Computed values

Q: What does GGA-PBEsol give for Ru₂Co₁₁NiZn₂ [I4/mmm, No. 139] (-2% (001) biaxial strain)?
A: The volume is 10.8 Å³ per atom.

Q: What does HSE06+D3 give for 1T-HfSe2 [P-3m1] (+0.8% uniaxial strain along [1-100])?
A: The volume is 25.7 Å³ per atom.

Task: estimate the GGA-PBEsol result for Mo₇Al [Fm3̄m, No. 225].
Answer: volume 15.4 Å³ per atom

Task: estimate the revTPSS result for MgScRuCu [F-43m].
Answer: volume 15.6 Å³ per atom

Q: What does PET-MAD-S 1.6 (machine-learned potential) give for W₂Rh₂CuAl₃ [P4mm, No. 99]?
A: The volume is 14.3 Å³ per atom.

Task: estimate the r²SCAN result for TbErAg₂Se₄ [Cmm2, No. 35].
Answer: volume 24.3 Å³ per atom

Q: What does MACE-MPA-0 (machine-learned potential) give for MgCd₂ZnTe₄ [R3m, No. 160]?
A: The volume is 34.5 Å³ per atom.

Task: estimate the GGA-PBEsol result for Ag₅Te₂Se [C2/c, No. 15].
Answer: volume 24.6 Å³ per atom

Task: estimate the MACE-MPA-0 (machine-learned potential) result for Ag₂AlO₄ [I4₁/a, No. 88].
Answer: volume 11.4 Å³ per atom

Task: estimate the r²SCAN+U+rVV10 result for AgCoCl3 [C2/c].
Answer: volume 23.4 Å³ per atom

Task: estimate the r²SCAN result for ScGaAl₂ [P4/mmm, No. 123].
Answer: volume 16.8 Å³ per atom

Task: estimate the PET-OMAD-S (machine-learned potential) result for Ba₂P [Fm3̄m, No. 225].
Answer: volume 36.3 Å³ per atom

Q: What does r²SCAN+rVV10 give for In₅P₃Te₃ [Pc, No. 7]?
A: The volume is 29.8 Å³ per atom.

Q: What does MACE-MPA-0 (machine-learned potential) give for ScCo₂Ag [P4/mmm, No. 123]?
A: The volume is 14.5 Å³ per atom.

Task: estimate the HSE12s result for Be₂SSe [P4̄m2, No. 115] (under an applied pressure of 4 GPa).
Answer: volume 14.9 Å³ per atom

Q: What does PET-MAD-S 1.6 (machine-learned potential) give for Nb10GaGe [C2/m]?
A: The volume is 17.6 Å³ per atom.

Task: estimate the r²SCAN result for Ti3Tc2Ag [P4/mmm].
Answer: volume 15.6 Å³ per atom

Q: What does r²SCAN+rVV10 give for C₃H₄N₄O [P2₁/c, No. 14]?
A: The volume is 8.7 Å³ per atom.
Experiment gives it a volume of 9.48 Å³/atom (298 K, diffraction).

Task: estimate the r²SCAN result for barium magnesium fluoride [Cmcm, No. 63].
Answer: volume 14.1 Å³ per atom
In the lab, BaMgF4 (Cmc21) shows a volume of 14.43 Å³/atom (10 K, diffraction).

Task: estimate the SG4 result for CdAl₂SeTe₃ [P1, No. 1].
Answer: volume 29.9 Å³ per atom

Task: estimate the r²SCAN+rVV10 result for BiScS3 [Pnma].
Answer: volume 23.2 Å³ per atom

Q: What does r²SCAN give for HgAl₂Te₄ [I4̄2m, No. 121]?
A: The volume is 32.7 Å³ per atom.

Q: What does r²SCAN give for V₂AuGa [P4/mmm, No. 123]?
A: The volume is 15.0 Å³ per atom.

Task: estimate the r²SCAN+rVV10 result for Tl₇Ca₂Cd₁₂Te₉F₁₇ [P4̄m2, No. 115].
Answer: volume 23.6 Å³ per atom

Q: What does GGA-PBEsol give for Ba₂TiMnSe₆ [P3̄m1, No. 164] (+0.75% (0001) biaxial strain) (remark: not the ground state)?
A: The volume is 24.4 Å³ per atom.

Q: What does r²SCAN give for Cu₂SbSe₄ [P4̄2m, No. 111]?
A: The volume is 24.2 Å³ per atom.

Task: estimate the vdW-DF-cx result for Sc₃AuGa₃Ge₂ [P6̄2m, No. 189].
Answer: volume 18.1 Å³ per atom

Task: estimate the r²SCAN+SOC result for Ba2Au4ZnGaIn2 [C222] (+2% biaxial strain in the (001) plane).
Answer: volume 24.8 Å³ per atom

Task: estimate the r²SCAN result for MnCoB [Pmma].
Answer: volume 9.3 Å³ per atom

Task: estimate the r²SCAN result for Mg₂CdZnTe₄ [P4̄m2, No. 115].
Answer: volume 32.8 Å³ per atom

Task: estimate the r²SCAN result for Nd₂ONCl [P3m1, No. 156].
Answer: volume 19.9 Å³ per atom

Q: What does r²SCAN give for La₁₁Ni₄In₉ [Cmmm, No. 65]?
A: The volume is 27.2 Å³ per atom.